Calculated properties

Ca₂Li₃SbO₆ (C2/m); r2SCAN+rVV10; volume per atom: 11.4 Å3/atom
WCuAgTi (P4mm); DFT (r2SCAN); volume per atom: 15.3 Å3/atom
wolframite-type MoMgO₄; hybrid DFT (HSE06); volume per atom: 10.8 Å3/atom [lab value: MoMgO4 (C2/m): volume = 13.23 Å³/atom (293 K, diffraction)]
AlGaLi (P6̄m2); DFT-PBEsol; volume per atom: 16.9 Å3/atom
LiHfCuP2 (P3m1); DFT (LDA); volume per atom: 14.7 Å3/atom
antiperovskite Ca₃PN (Pnma); r2SCAN+rVV10; volume per atom: 20.6 Å3/atom [lab value: Ca3PN (Pm-3m): volume = 21.16 Å³/atom (diffraction)]
Pd₂CaSi₂ (I4/mmm); DFT-PBEsol; volume per atom: 17.1 Å3/atom
Sn₃BO₃F₃ (R3); r2SCAN+rVV10; volume per atom: 15.6 Å3/atom